Cd0.625Sn0.375Se [P63mc], random alloy; r2SCAN+rVV10 (remark: The cell didn't keep the structure that is given, since its atoms moved up to 2.0 Å from their sites and it was strained by 6%, so its values are those of a distorted form); mixing enthalpy ΔH_mix: 20.0 meV per atom; interaction parameter of mixing Ω_mix: 0.171 eV per shared site; ρ: 5.56 g/cc; volume expansion relative to Vegard's rule: -4.4 %
K4NbAlAs4 [I222]; r2SCAN+rVV10; heat of formation: -0.70 eV/atom
monoclinic Na2MgCo3O8 [C2/m]; r2SCAN+U; heat of formation: -1.49 eV/atom
KI4 [P1]; r2SCAN+rVV10; heat of formation: -0.63 eV/atom
orthorhombic Ag2SnSe2Te [Cmc2_1]; r2SCAN meta-GGA; heat of formation: -0.24 eV/atom
monoclinic KCr(C2O4)2·2H2O [C2/m]; r2SCAN+U; net magnetization: 0.15 μB/atom
orthorhombic BaScBi3 [Pbcm]; r2SCAN+rVV10; per-atom electron population of the occupied Ba(5p) states: 6.0; Ba 5p-band center vs. EF (occupied states): -13.72 eV; per-atom electron population of the occupied Sc(3d) states: 1.8; Sc 3d-band center vs. EF (occupied states): -1.65 eV; per-atom electron population of the occupied Bi(6s) states: 1.8; Bi 6s-band center vs. EF (occupied states): -10.57 eV
hexagonal HoCuAl [P-62m]; r2SCAN meta-GGA; ε′(633 nm): -0.92; imaginary part of the relative permittivity at 633 nm: 18
Ba4YMn3O12 [R-3m]; r2SCAN+U; shortest Mn–O distance: 1.83 Å; shortest Y–O distance: 2.20 Å; shortest Ba–O distance: 2.84 Å
monoclinic yttrium orthosilicate (10-1) on top of tetragonal barium trisulfide (100); r2SCAN+rVV10 with HSE06 band edges; VBM of Y2SiO5 relative to BaS3: -2.47 eV; CBM of Y2SiO5 relative to BaS3: 1.64 eV
Cr4GeTe8 [F-43m], (110) surface, ending in CrTe2 over Cr2GeTe4; r2SCAN+rVV10; direction-averaged surface stress (tensile positive): -0.2 N/m
W3OsS4 [P-1]; DFT (PBEsol); heat of formation: -0.28 eV/atom
rhombohedral BaCaTe2 [R-3m], hole carriers; r2SCAN with spin–orbit coupling; S at carrier concentration 1e+18 cm⁻³ and T = 900 K: 614 μV/K; S at carrier concentration 1e+19 cm⁻³ and T = 900 K: 417 μV/K; S at carrier concentration 1e+20 cm⁻³ and T = 900 K: 229 μV/K; S at carrier concentration 1e+21 cm⁻³ and T = 900 K: 87 μV/K
orthorhombic C10H10Br2CdN2S2 [Fdd2]; r2SCAN+rVV10 shifted to the HSE06 gap; index of refraction along a at a wavelength of 589 nm: 2.05; real part of the refractive index for E ∥ b at 589 nm: 2.01; refractive index along the c axis at 589 nm: 1.84
tetragonal Nb4Sn3 [I4/mmm]; r2SCAN meta-GGA; B0: 146 GPa
L12 FePt3 [Pm-3m]; DFT-LDA (remark: not the ground state); average DOS within approximately ±0.2 eV of the Fermi level: 1.282 states/eV per atom; mean magnitude of the group velocity on the Fermi surface: 3.017 10⁵ m/s; spin polarization ratio near the Fermi energy: -41.77 %; largest single-site spin moment (m_max): 3.125 μB; vs expt.: ordered moment 3.3 μB (for Fe, neutron diffraction)
ScMn2B6 [Immm], on the lattice of YMn2B6; r2SCAN meta-GGA; avg. NN distance rNN: 1.914 Å; Sc-site bond length averaged over the 26 nearest neighbours: 3.003 Å
tetragonal Mg4S2SeTe [I-42m]; TASK; me*: 0.36 m₀
MgPt8 [I4/mmm]; r2SCAN meta-GGA; average DOS within approximately ±0.2 eV of the Fermi level: 0.909 states/eV per atom
orthorhombic Ni4Rh3B4 [Immm]; r2SCAN meta-GGA; elastic modulus c44: 40.7 GPa; elastic modulus c55: 34.0 GPa; elastic modulus c66: 130 GPa
tetragonal Ni5Zn2GeB2 [P4/mbm]; r2SCAN meta-GGA; Ni 3d partial density of states at the Fermi level per eV per Ni atom: 0.51; Zn 3d partial density of states at the Fermi level per eV per Zn atom: 0.011; Ge 4s partial density of states at the Fermi level per eV per Ge atom: 0.055; Ge 4p partial density of states at the Fermi level per eV per Ge atom: 0.27; B 2p partial density of states at the Fermi level per eV per B atom: 0.35
orthorhombic BaSr2In [Immm]; r2SCAN meta-GGA; unscreened free-electron (Drude) plasma energy: 2.86 eV; lowest unscreened intraband plasma energy over electric-field directions: 2.67 eV; lowest plasmon excitation energy: 8.70 eV; −ε′/ε″ (633 nm): 0.57; solar absorptance of an opaque sample: 44 %; VLT (10 nm film): 50 %
tetragonal Al2SbAs [P-4m2], 1:1 superlattice; DFT (PBEsol) (remark: doubtful); average high-frequency dielectric constant: 11.08; mean phonon thermal conductivity κph at a temperature of 300 K: 37.87 W/m-K; in-plane (⊥ c) lattice thermal conductivity at 300 K: 39.49 W/m-K; phonon thermal conductivity along the c-axis at 300 K: 34.63 W/m-K; average κL at 300 K (isotopically pure): 38.46 W/m-K; long-wavelength index of refraction (isotropic average): 3.328
tetragonal V5Rh4Pt [P4/mmm]; r2SCAN meta-GGA; average volume per atom: 13.6 Å³/atom